First-principles data

formula & space group & system & measured & functional & mean atomic volume [A^3/atom] \\
\hline
triclinic digold trioxide (Au2O3) & P-1, #2 & no spin & Au2O3 (Fdd2): volume 12.95 Å³/atom (diffraction) & r2SCAN & 13.2 \\
orthorhombic bismuth indium uranium oxide BiIn2UO8 & Cmmm, #65 & - & - & r2SCAN & 13.9 \\
monoclinic Cu2Ga2STe3 & C2, #5 & - & - & LDA & 24.0 \\
orthorhombic intermetallic Ho3Pd2Ga9 & Immm, #71 & - & - & r2SCAN & 17.7 \\
CsK2ScCl6 & R3 & - & - & r²SCAN+rVV10 & 33.0 \\
rhombohedral ZnInAsS & R3m, #160 & - & - & PBEsol & 23.9 \\
Fe2VGa & P4/mmm & - & - & r2SCAN & 12.2 \\
La2InCuSi2 & P-6m2 & - & - & MACE-MPA-0 (machine-learned potential) & 23.8 \\
hexagonal intermetallic NbIr3 & P63/mmc, #194 & - & NbIr3 (Pm-3m): volume 14.75 Å³/atom (diffraction) & MACE-MPA-0 (machine-learned potential) & 15.1 \\
MnSiB & I4mm & - & - & r2SCAN & 9.0 \\
orthorhombic intermetallic Ti3Ni5 & Ibam, #72 & - & - & r2SCAN & 12.4 \\
orthorhombic hafnium pentatelluride (HfTe5) & Cmcm, #63 & - & volume 32.95 Å³/atom (diffraction) & r²SCAN+D4 & 34.1 \\